Task: estimate the r2SCAN meta-GGA result for Pd₇Fe₅ (No. 123).
Answer: average volume per atom 13.9 Å³ per atom

Task: estimate the r2SCAN+U result for NbNi₂O₅ (No. 2).
Answer: average volume per atom 10.6 Å³ per atom

Task: estimate the r2SCAN meta-GGA result for La₃O₃Se (No. 12).
Answer: average volume per atom 21.8 Å³ per atom

Task: estimate the HSE06 hybrid DFT result for CdMgSSe (No. 160) (-1.5% (0001) biaxial strain).
Answer: average volume per atom 25.3 Å³ per atom

Q: What does CAM-B3LYP give for GaIn₂As₂Sb (No. 1)?
A: The average volume per atom is 28.3 Å³ per atom.

Q: What does HSE12+SOC give for AlZnNiLa (No. 160)?
A: The average volume per atom is 20.1 Å³ per atom.

Q: What does r2SCAN meta-GGA give for InHf₃N (No. 63)?
A: The average volume per atom is 17.7 Å³ per atom.

Experimentally, S (Fddd) has a volume of 25.52 Å³/atom (diffraction).
Q: What does r2SCAN+rVV10 give for elemental sulfur (S) (No. 139)?
A: The average volume per atom is 22.0 Å³ per atom.

Task: estimate the PET-MAD-S 1.6 (machine-learned potential) result for HgCa₄Te₄S (No. 71).
Answer: average volume per atom 30.2 Å³ per atom

Q: What does r2SCAN meta-GGA give for Mo₄Nb₃Ti₄ (No. 12)?
A: The average volume per atom is 16.6 Å³ per atom.

Task: estimate the r2SCAN meta-GGA result for AlCoSc (No. 63).
Answer: average volume per atom 15.5 Å³ per atom

Task: estimate the r2SCAN meta-GGA result for Ga₂SbAs (No. 156) (SL with (m, n) = (3, 3)).
Answer: average volume per atom 25.8 Å³ per atom